Calculated properties

formula  symmetry  case  lab value  functional  remark  calculated E_gap [eV]
Ba2LaTaO6  P2_1/c  -  -  hybrid DFT (HSE06)  -  5.11
NaIrTe2  P6_3/mmc  (0001)-plane biaxial strain: +1.5%, cell clamped out of plane  -  hybrid DFT (HSE06)  -  0.97
GeSeS  P21/c  -  -  GW (G₀W₀@r2SCAN)  -  3.11
ScZrTaN4  P4_122  ISPIN = 1  -  DFT (r2SCAN)  -  0.95
Rh2PdAl  I4/mmm  -  -  optB88-vdW  -  0.00
Sn2Ge  Fm-3m  -  -  rMS-RPBEl  -  0.00
M-type ErTaO4  -  -  -  hybrid DFT (HSE06)  4f levels left out  5.75
Na2O  Fd-3m  (111)-plane biaxial strain: +2%, cell clamped out of plane  -  r2SCAN0  -  3.12
AuCO3  R-3c  -  -  DFT (PBEsol)  -  0.00
LaYbH2O4  Pm  (100)-plane biaxial strain: -2.4%, cell clamped out of plane  -  RS-DDH  4f levels left out  6.28
SrSbO2Cl  Cmcm  -  -  hybrid DFT (HSE06)  -  4.25
K4OsO4  C2/m  -  -  DFT (r2SCAN)  -  0.92
NaAlS2  R-3m  lattice parameters set to AgAlS2 values  -  hybrid DFT (HSE06)  -  2.63
Mg6Bi2PN  Fm-3m  -  -  hybrid DFT (HSE06)  -  0.97
LiTaO3  Pnma  -  LiTaO3 (R3c): band gap = 4.71 eV (UV absorption edge)  hybrid DFT (HSE06)  -  4.77
Cs2KSb  P6_3/mmc  -  -  hybrid DFT (HSE06)  -  0.83
Er2Pd2Pb  P4/mbm  -  -  DFT (r2SCAN)  4f levels left out  0.00
CuSnF6  P-1  under uniaxial strain of -1.5% in the [010] direction  -  PBEsol+DMFT  -  5.91
CoCu4Sn7  Cmm2  -  -  DFT (r2SCAN)  -  0.00
SrTa3O4  Amm2  -  -  DFT (r2SCAN)  -  0.00
Li2SrTiO4  P3_121  -  -  hybrid DFT (HSE06)  -  5.92
Ti8Bi  I4/mmm  -  -  DFT (r2SCAN)  -  0.00
HfCrSn2  P4/nmm  -  -  DFT (r2SCAN)  -  0.00
CsLiZrF6  P312  (0001)-plane biaxial strain: +3%, cell clamped out of plane  -  DSH  -  13.14